DFT results

crystal & symmetry & case & theory & remark & theoretical direct gap Eg,dir [eV] & observed \\
\hline
KO3Br & R3m & - & HSE06@PBE & - & 4.863 & - \\
2H delafossite silver cobaltite & - & - & PBEsol & doubtful & 0.424 & - \\
Mg2SrSb2 & P-3m1 & (0001) biaxial strain, ε = -1% & HSE06@PBE & - & 2.317 & - \\
Hf2SrBaO6 & Cmmm & -0.75% [100] uniaxial strain & HSE06@PBE & - & 5.578 & - \\
SnSi2Ge3 & P3m1 & (11-20) surface plane, hydrogen-terminated film, 4.1 Å thick & PBEsol & - & 1.988 & - \\
GaBAs2 & R3m & +0.8% biaxial strain in the (0001) plane & PBE0@PBE & - & 1.656 & - \\
GaScN2 & P-4m2 & using the ScAlN2 cell parameters & PW91+SOC & - & 2.918 & - \\
BaNCTeCl & P2_1/m & (100) biaxial strain, ε = +1.2% & HSE06@PBE & - & 3.647 & - \\
GaInTe2 & - & two-dimensional structure, 2L, θ = 180°, Te atop Te & r2SCAN+D4 & - & 1.501 & - \\
Zr3HfO8 & Amm2 & (010) biaxial strain, ε = -1% & PBEsol & - & 4.107 & - \\
ZrHf3S8 & C2/m & +2% [001] uniaxial strain & HSE06@PBE & - & 1.789 & - \\
PbGeSeTe & R3m & - & LDA & - & 0.317 & - \\
α-calcium difluoride & - & 4 GPa & PBE & - & 7.934 & CaF2 (Fm-3m) at ambient pressure: smallest direct gap = 12.1 eV (far-UV reflectance) \\
Si3Ge2Sn & Imm2 & (001) biaxial strain, ε = +1% & PBE & - & 0.160 & - \\
ZnIn2Se4 & I-4 & -2% biaxial strain in the (001) plane & GLLB-SC & - & 1.868 & unstrained ZnIn2Se4 (thiogallate, I-4): smallest direct gap = 1.82 eV (300 K, optical) \\
zinc monoselenide & - & 1.5 GPa & HSE06@PBE & - & 2.478 & ZnSe (F-43m) at ambient pressure: band gap = 2.58 eV (298 K) \\
tetragonal perovskite barium metatitanate & - & -1% [100] uniaxial strain & GW (G0W0 from PBE) & - & 3.883 & unstrained BaTiO3 (P4mm): smallest direct gap = 3.05 eV (298 K, optical absorption) \\
SnRbAs & P6_3mc & using the KSnAs cell parameters & PBE0@PBE & doubtful: the step to a band edge, which was taken from another method's bands, may not hold here & 1.221 & - \\
NaHF2 & R-3m & at 2 GPa & GW (G0W0 from PBEsol) & - & 11.81 & - \\
gallium monophosphide & - & - & GW (G0W0 from PBE) & - & 2.774 & smallest direct gap = 2.9 eV (0 K) \\
berndtite (stannic sulfide) & P-3m1 & (0001) biaxial strain, ε = -0.75% & HSE06@PBE & doubtful: the cell may not be fully relaxed & 2.696 & unstrained SnS2 (P-3m1): smallest direct gap = 2.88 eV (optical measurement) \\
indium monophosphide & - & - & PBE0@PBE & - & 1.977 & band gap = 1.35 eV (300 K) \\
HgZn2SSe2 & I-4m2 & - & HSE06@PBE & - & 1.379 & - \\
gallium monoarsenide & - & 8 GPa & PBE & - & 1.208 & GaAs (sphalerite, F-43m) at ambient pressure: band gap = 1.43 eV (at Γ) \\